Calculated properties

PET-MAD-S 1.6 (machine-learned potential) run on chalcopyrite BeSiN2 in I-42d, No. 122, biaxially strained by +2% in the (110) plane finished: average volume per atom = 8.6 Å³/atom; vs experiment: unstrained BeSiN2 (Pna21): volume = 8.36 Å³/atom (diffraction)